First-principles data

Within DFT-LDA, PtCoSi (space group F-43m) (in the unit cell of IrPtSi) (remark: without LO-TO splitting) is found to have a top zone-centre optical mode of 325 cm^-1. NiAs-type AlAs (space group P63/mmc) (-1.2% biaxial strain in the (0001) plane) was studied in GGA-PBEsol (remark: without LO-TO splitting), where its top zone-centre optical mode equals 364 cm^-1. As measured, unstrained AlAs (zinc blende, F-43m) has a highest zone-centre phonon of 363 cm⁻¹ (Raman). Within MACE-MPA-0+D3(BJ) (machine-learned potential), MgGa2SnO6 (space group P-3m1) (remark: without LO-TO splitting) is found to have a top zone-centre optical mode of 741 cm^-1. Within r²SCAN, PdAs2 (space group Pa-3) (remark: without LO-TO splitting) is found to have a top zone-centre optical mode of 267 cm^-1. TiCdTeO6 (space group P312) was studied in GGA-PBEsol (remark: without LO-TO splitting), where its top zone-centre optical mode equals 661 cm^-1. Within r²SCAN+U, RuNiCaO6 (space group C2) (remark: without LO-TO splitting) is found to have a top zone-centre optical mode of 710 cm^-1. Within GGA-PBEsol, Cu3Nb (space group P4/nmm) (in the unit cell of NbAu3) (remark: without LO-TO splitting) is found to have a top zone-centre optical mode of 167 cm^-1. Within PET-OMat-S (machine-learned potential), Rb2Na2ZrS3Se (space group P1) (remark: without LO-TO splitting) is found to have a top zone-centre optical mode of 368 cm^-1. Al3N2P (space group P3m1) was studied in PET-OMAD-S (machine-learned potential) (remark: without LO-TO splitting), where its top zone-centre optical mode equals 716 cm^-1. Within GGA-PBEsol, AlPtTa (space group I4mm) (remark: without LO-TO splitting) is found to have a top zone-centre optical mode of 353 cm^-1. Within r²SCANh, cubic Cu3N (remark: without LO-TO splitting) is found to have a top zone-centre optical mode of 675 cm^-1. As measured, Cu3N (cubic anti-ReO3, Pm-3m) has a highest zone-centre phonon of 629.1 cm⁻¹ (film, FTIR reflectivity and transmissivity). CrCa3O6 (space group R3) was studied in MACE-MPA-0 (machine-learned potential) (remark: without LO-TO splitting), where its top zone-centre optical mode equals 643 cm^-1. Within r²SCAN, NiLaAs (space group I41md) (in the unit cell of LaPtAs) (remark: without LO-TO splitting) is found to have a top zone-centre optical mode of 186 cm^-1. VIrGe (space group F-43m) was studied in r²SCAN (remark: without LO-TO splitting), where its top zone-centre optical mode equals 235 cm^-1. UK2Cl6 (space group P-1) was studied in r²SCAN+U (remark: without LO-TO splitting), where its top zone-centre optical mode equals 294 cm^-1. CuSeO3 (space group P-1) was studied in r²SCAN (remark: without LO-TO splitting), where its top zone-centre optical mode equals 831 cm^-1. CaSbO2Cl (space group P21/m) (+1% biaxial strain in the (001) plane) was studied in r²SCAN (remark: without LO-TO splitting), where its top zone-centre optical mode equals 651 cm^-1. Within r²SCAN+rVV10, Ag2BaSiSe4 (space group I-42m) (remark: has imaginary modes; without LO-TO splitting) is found to have a top zone-centre optical mode of 413 cm^-1. Within MACE-MPA-0 (machine-learned potential), Fe3GaTl2 (space group P4/mmm) (remark: without LO-TO splitting) is found to have a top zone-centre optical mode of 202 cm^-1. Within PET-OMat-S (machine-learned potential), Sn2AgNi2 (space group P3m1) (remark: without LO-TO splitting) is found to have a top zone-centre optical mode of 230 cm^-1. Within PET-MAD-S 1.6 (machine-learned potential), Al3Ag4 (space group Immm) (biaxial ε∥ = +1%, (001) plane) (remark: without LO-TO splitting) is found to have a top zone-centre optical mode of 271 cm^-1. PbHgCu2Se2Te2 (space group C2) was studied in MACE-MPA-0 (machine-learned potential) (remark: without LO-TO splitting), where its top zone-centre optical mode equals 170 cm^-1. AuBr3 (space group P-1) (under an applied pressure of 1.5 GPa) was studied in r²SCAN+D3(BJ) (remark: without LO-TO splitting), where its top zone-centre optical mode equals 253 cm^-1. MgPb4S3Se2 (space group I4mm) was studied in GGA-PBEsol (remark: without LO-TO splitting), where its top zone-centre optical mode equals 266 cm^-1. Within GGA-PBEsol, ZnSeF (space group C2) (biaxial ε∥ = +2.4%, (001) plane) (remark: without LO-TO splitting) is found to have a top zone-centre optical mode of 496 cm^-1. Ga2In2PAs3 (space group P3m1) (under an applied pressure of 2 GPa) was studied in HSE (remark: without LO-TO splitting), where its top zone-centre optical mode equals 344 cm^-1. Within r²SCAN+U+rVV10, Mo2O5 (space group Pmmn) (remark: without LO-TO splitting) is found to have a top zone-centre optical mode of 891 cm^-1. Within r²SCAN, B6C (space group R-3m) (remark: without LO-TO splitting) is found to have a top zone-centre optical mode of 1212 cm^-1. Within GGA-PBEsol, Au2IrZn3 (space group P4/mmm) (remark: without LO-TO splitting) is found to have a top zone-centre optical mode of 207 cm^-1. Within GGA-PBEsol, half-Heusler PtHfGe (remark: without LO-TO splitting) is found to have a top zone-centre optical mode of 183 cm^-1. Within r²SCAN+rVV10, VAgCs2S4 (space group Fddd) (remark: without LO-TO splitting) is found to have a top zone-centre optical mode of 478 cm^-1. TiCaS3 (space group Pm-3m) was studied in WC (remark: without LO-TO splitting), where its top zone-centre optical mode equals 378 cm^-1.